{"formula": "Er5Si3 (Mn5Si3 type, P63/mcm, 16 atoms per cell)", "source": "lab-measured", "volume of the conventional unit cell [Å³]": 369.7}
{"formula": "PaBr3O (C2/m, Z = 4, diffraction)", "source": "lab-measured", "volume of the conventional unit cell [Å³]": 559.6}
{"formula": "TmS (Fm-3m, 8 atoms per cell)", "source": "lab-measured", "volume of the conventional unit cell [Å³]": 158.3}
{"formula": "LiFeP (anti-PbFCl structure, P4/nmm, 6 atoms per cell)", "source": "lab-measured", "volume of the conventional unit cell [Å³]": 82.21}
{"formula": "Cs2FeAgCl6 (Fm-3m, Z = 4, 30 K, neutron powder diffraction)", "source": "lab-measured", "volume of the conventional unit cell [Å³]": 1066}
{"formula": "PtSb2 (Pa-3, Z = 4, powder X-ray diffraction with silicon standard)", "source": "lab-measured", "volume of the conventional unit cell [Å³]": 265.8}
{"formula": "Cs2PH5O6 (P21/c, 56 atoms per cell, 100 K, diffraction)", "source": "lab-measured", "volume of the conventional unit cell [Å³]": 752.6}
{"formula": "Na2TiCl4 (Pbam, 14 atoms per cell, diffraction)", "source": "lab-measured", "volume of the conventional unit cell [Å³]": 320.9}
{"formula": "CdPdF6 (LiSbF6 type, R-3, hexagonal axes, Z = 3)", "source": "lab-measured", "volume of the conventional unit cell [Å³]": 321.6}
{"formula": "Au4Mn (D1a, I4/m, 10 atoms per cell)", "source": "lab-measured", "volume of the conventional unit cell [Å³]": 167.7}
{"formula": "SiO2 (β-quartz, P6422, Z = 3, high-temperature form)", "source": "lab-measured", "volume of the conventional unit cell [Å³]": 117.5}
{"formula": "Mn2O3 (Ia-3, Z = 16, diffraction)", "source": "lab-measured", "volume of the conventional unit cell [Å³]": 834.5}
{"formula": "SrP2Pd2 (I4/mmm, 10 atoms per cell, diffraction)", "source": "lab-measured", "volume of the conventional unit cell [Å³]": 174.8}
{"formula": "U3Si2 (P4/mbm, 10 atoms per cell, powder, X-ray diffraction)", "source": "lab-measured", "volume of the conventional unit cell [Å³]": 208.7}
{"formula": "Cs2S2O6 (K1_2 type, P63mc, 20 atoms per cell)", "source": "lab-measured", "volume of the conventional unit cell [Å³]": 402.4}
{"formula": "MnSnF6 (R-3, hexagonal axes, 24 atoms per cell, diffraction)", "source": "lab-measured", "volume of the conventional unit cell [Å³]": 358.3}
{"formula": "BaBOF3 (P21/c, Z = 4, 296 K, diffraction)", "source": "lab-measured", "volume of the conventional unit cell [Å³]": 310.3}
{"formula": "AsH8C2NO4 (P21/c, 64 atoms per cell, 293 K, diffraction)", "source": "lab-measured", "volume of the conventional unit cell [Å³]": 575.7}
{"formula": "C4H8Br4STe (P-1, Z = 2, 100 K, diffraction)", "source": "lab-measured", "volume of the conventional unit cell [Å³]": 577.9}
{"formula": "CdIn2Te4 (I-4, 14 atoms per cell, diffraction)", "source": "lab-measured", "volume of the conventional unit cell [Å³]": 477.5}
{"formula": "Rb2ReCl6 (K2PtCl6 type, Fm-3m, Z = 4)", "source": "lab-measured", "volume of the conventional unit cell [Å³]": 991}
{"formula": "ZnH12C4S2N2 (C2/c, Z = 4, 295 K, diffraction)", "source": "lab-measured", "volume of the conventional unit cell [Å³]": 868.2}
{"formula": "ZrAs2 (Pnma, Z = 4, single crystal, 170 K, single-crystal X-ray diffraction)", "source": "lab-measured", "volume of the conventional unit cell [Å³]": 225.9}
{"formula": "TiSb2 (C16, I4/mcm, 12 atoms per cell)", "source": "lab-measured", "volume of the conventional unit cell [Å³]": 257.1}